First-principles data

Crystal & Symmetry & System & lab value & Method & Remark & Result \\
\hline
triclinic WO$_3$ & - & F substitutional on O, Wyckoff position 2i (0.28, 0.26, 0.73), at the chemical potential limit that most favours the defect & - & r2SCAN with HSE06 band edges & further charges may be stable & ΔE$_f$(q = +1) with the Fermi energy at the VBM -2.87 eV \\
SrMg$_3$Ag & #11 & - & - & DFT (r2SCAN) & elastically unstable & elastic stiffness C46 -5.4 GPa \\
NbIr in contact with AlGaN$_2$(0001) & - & - & - & r2SCAN with HSE06 band edges & this method failed its lab check & Schottky barrier to the conduction band 1.70 eV; Schottky barrier to the valence band 2.48 eV \\
SnHg$_2$Zn$_2$Te$_5$ & #160 & - & - & PET-MAD-S 1.6 (machine-learned potential) & - & minimum optical phonon frequency ω$_{min}$ at the Γ point (imaginary modes negative) 17.90 cm^-1 \\
TlCo2O4 & P2/m & - & - & r2SCAN+U & - & effective mass of electrons 1.20 m_e \\
GaAl$_3$N$_4$(110) surface & #215 & top layer Al$_2$N$_2$, then GaAlN$_2$, from the bulk band edges & - & hybrid DFT (HSE06) & - & VBM depth below vacuum 6.79 eV \\
RhPt$_6$Al & #123 & - & - & DFT (r2SCAN) & - & rhodium 4d density of states at the Fermi energy per eV per rhodium atom 2.05; platinum 5d density of states at the Fermi energy per eV per platinum atom 0.99; aluminum 3p density of states at the Fermi energy per eV per aluminum atom 0.14 \\
Pm-3m TiRe(100) on Fm-3m TaN(100) & - & - & - & r2SCAN+rVV10 & - & separation work 6.80 J m⁻²; minimum distance across the interface d$_{min}$ 2.14 Å; contact potential difference Φ(film) − Φ(substrate) 1.18 eV \\
Zn$_2$InN & #194 & - & - & DFT (PBEsol) & - & atomic volume 15.0 Å3/atom \\
Zr$_2$Zn$_3$In$_3$ & #47 & - & - & DFT (r2SCAN) & - & G-modulus 63.4 GPa; modulus of elasticity in tension 157 GPa; Poisson's ratio σ 0.24; ρ$_{calc}$ 7.89 g cm⁻³; modulus of hydrostatic compression 98.6 GPa; elastic anisotropy index Aᵁ 0.02 \\
Nb2Co2GaSb & I-42d & - & - & DFT (r2SCAN) & - & pressure derivative of the band gap 2.8 meV/GPa; theoretical hydrostatic deformation potential of the gap (dE_g/dlnV) -0.50 eV; theoretical change in the smallest direct energy gap per unit volumetric strain -0.50 eV; modulus of hydrostatic compression 177 GPa \\
Zn0.5Cd0.5Te & P63mc & random alloy & - & r2SCAN+rVV10 & - & ⟨d$_{NN}$(Zn–Te)⟩ 2.65 Å; ⟨d$_{NN}$(Cd–Te)⟩ 2.81 Å \\
InB3SbAs3 & Pm & - & - & optB88-vdW & doubtful: it includes the strain energy of another functional's geometry & formation energy from the elements 0.25 eV atom⁻¹ \\
La$_4$GeSiN & #63 & - & - & DFT (r2SCAN) & - & atomic volume 27.7 Å3/atom \\
Na2HTeSO5F3 & P21/c & - & - & DFT (r2SCAN) & - & theoretical smallest direct gap including spin–orbit coupling (SOC) 4.45 eV \\
Ba5Nb4O15 & P-3m1 & - & - & BLYP & - & formation energy from the elements -3.05 eV atom⁻¹ \\
ScMg$_3$Pt$_3$ & #65 & - & - & DFT (r2SCAN) & - & electron occupation of the 3d subshell per scandium atom 1.9; centre of gravity of the occupied Sc 3d states with respect to the Fermi energy -2.78 eV; electron occupation of the 5d subshell per platinum atom 9.3; centre of gravity of the occupied Pt 5d states with respect to the Fermi energy -3.63 eV \\
CaBi$_4$Si$_3$O$_{13}$ & #173 & - & - & r2SCAN shifted to the HSE06 gap & - & direct absorption edge (α = 1 μm⁻¹) 4.89 eV; theoretical E$_{onset}$ − E$_g$ 0.17 eV; direct absorption edge (α = 10 μm⁻¹) 5.04 eV; 589 nm absorption coefficient due to k-conserving transitions 0.00 per μm; η$_{max}$ of an ideal 0.5 μm thick solar cell (direct transitions only) 0.0 % \\
Li$_2$ZrTiRh$_2$Sn$_2$ & #115 & - & - & DFT (r2SCAN) & - & formation energy from the elements -0.77 eV atom⁻¹ \\
Ge$_2$ON$_2$ & #36 & F substitutional on O, in equilibrium with the competing phases the host would decompose into & - & r2SCAN with HSE06 band edges & - & ΔE$_f$(q = +1) with the Fermi energy at the VBM -1.78 eV; ΔE$_f$(q = -1) with the Fermi energy at the VBM 4.30 eV; ΔE$_f$(q = -2) with the Fermi energy at the VBM 9.24 eV \\
Ba3SrCa2Te6 & C2/m & - & - & HSE06+SOC & - & relaxation-time-normalized electrical conductivity of the undoped crystal along its most conductive axis at 900 K 4.4e-05 ×10¹⁸ per Ω m s; undoped σ/τ along the second-best conducting axis at 900 K 4.3e-05 ×10¹⁸ per Ω m s; undoped electrical conductivity over relaxation time along the third principal axis at 900 K 4.3e-05 ×10¹⁸ per Ω m s \\
CsBi3S5 & Pnma & - & - & r2SCAN shifted to the HSE06 gap+SOC & - & refractive index along the a axis at 589 nm 3.79; refractive index along the b axis at 589 nm 4.20; RI at 589 nm (along c) 4.04 \\
RbSmTe$_2$ & #166 & - & - & r2SCAN+rVV10 & - & m$_e$* (DOS) 1.3 m_e; electron effective density of states (Nc) at room temperature 3.8e+19 cm^-3; energy offset of the second conduction band from the first 1.99 eV; hole effective mass m$_h$* 0.53 m_e; m$_h$* (DOS) 1.1 m_e; effective valence band density of states (300 K) 2.7e+19 cm^-3 \\
monoclinic NiWO$_4$ & - & - & volume 10.65 Å³/atom (diffraction) & hybrid DFT (HSE06) & not the ground state & atomic volume 10.7 Å3/atom \\